DFT results

formula & symmetry & lab value & functional & bulk modulus [GPa] \\
\hline
ReO3-type FeF₃ & Pm3̄m & FeF3 (R-3c): bulk modulus 12 GPa (powder, high-pressure energy-dispersive X-ray diffraction) & r²SCAN+U & 115 \\